## FeRh5Zn4 [P4/mmm]
r2SCAN results
Bader partial charge averaged over Fe sites: 0.75 e
Bader partial charge averaged over Rh sites: -0.51 e
Bader partial charge averaged over Zn sites: 0.45 e

## KBaCoH6 [F-43m]
HSE06 results
theoretical E_g: 4.29 eV

## MnZn₃Se₄ [I4̄2m]
r²SCAN shifted to the HSE06 gap results
refractive index perpendicular to the c axis at 589 nm: 2.60
refractive index at 589 nm for light polarized along c: 2.61

## Cd₆Te₅S [I222]
PET-OMat-S (machine-learned potential) results
polycrystalline transverse sound velocity: 1.634 km s⁻¹
Θ_D (elastic): 174.2 K

## I4/mmm TiGa3(101) on Fd-3m ZnAl2S4(111)
r²SCAN+rVV10 results
remark: this method failed a lab check: work of separation
ideal work of separation (W_sep): 1.37 J/m²

## B1 YS
r2SCAN results
volume: 21.1 Å^3/atom
observed: volume 20.65 Å³/atom (diffraction)

## Zn₄Y₈Ba₅O₂₁ [I4/m]
r2SCAN results
single-axis rms displacement u_rms (Ba, 298 K): 0.084 Å
single-axis rms displacement u_rms (Y, 298 K): 0.064 Å
single-axis rms displacement u_rms (Zn, 298 K): 0.074 Å
single-axis rms displacement u_rms (O, 298 K): 0.085 Å

## WMg₃N₄ [Pmn2₁], Nb-for-W substitution
r²SCAN with HSE06 band edges results
charge-state transition level (3+/2+) under the CBM: 4.65 eV
charge-state transition level (0/-) referenced to the VBM: 0.99 eV
charge-state transition level (0/-) under the CBM: 3.84 eV